Calculated properties

## orthorhombic Co3Ga [#71]
HSE06 hybrid DFT results
theoretical band gap: 0.0 eV

## monoclinic WVGeSi3 [#8]
DFT-LDA results
theoretical band gap: 0.0 eV

## monoclinic Ag4SnSiS6 [#8], +1.5% shear strain between [100] and [010]
HSE06 hybrid DFT results
theoretical band gap: 1.0 eV

## C5H10Cl2CuN4 [P-1]
HSE06 hybrid DFT results
theoretical band gap: 3.1 eV

## hexagonal ZrNbCrC [#187]
PBEsol+DMFT results
theoretical band gap: 0.0 eV

## orthorhombic RuSb2 [#58], on the lattice of FeSb2
HSE06 hybrid DFT results
theoretical band gap: 0.4 eV
experiment: unstrained RuSb2 (marcasite, Pnnm): band gap = 0.29 eV (single crystal, electrical resistivity)

## trigonal Sn5SSe5Te4 [#156], +1% biaxial strain in the (0001) plane
r2SCAN+D3(BJ) results
theoretical band gap: 0.0 eV

## K2Mn3(AsO4)3 [C2/c]
HSE06 hybrid DFT results
theoretical band gap: 0.0 eV

## orthorhombic LuAlO3 [#74]
DD-r2SCANH results
theoretical band gap: 7.5 eV

## La0.5Y0.5VO3 [#14], randomly mixed alloy
HSE06 hybrid DFT results
theoretical band gap: 2.6 eV

## ZnAl2O4 spinel [Fd-3m], +1% uniaxial strain along [110], other dimensions held
HSE06 hybrid DFT results
theoretical band gap: 5.8 eV

## rhombohedral MgTe [#160]
LC-ωPBE results
theoretical band gap: 7.8 eV
experiment: MgTe (F-43m): band gap = 3.5 eV (quoted in the Experimental column of Table 1)

## B3S3Br3 [P21/c]
r2SCAN+rVV10 results
theoretical band gap: 3.6 eV

## Ta2BS2 [P63/mmc]
optB86b-vdW results
theoretical band gap: 0.0 eV

## barentsite (Na7Al(CO3)2(HCO3)2F4)
HSE06 hybrid DFT results
theoretical band gap: 7.0 eV

## Sr2RhO4 [I41/acd]
r2SCAN meta-GGA results
theoretical band gap: 0.0 eV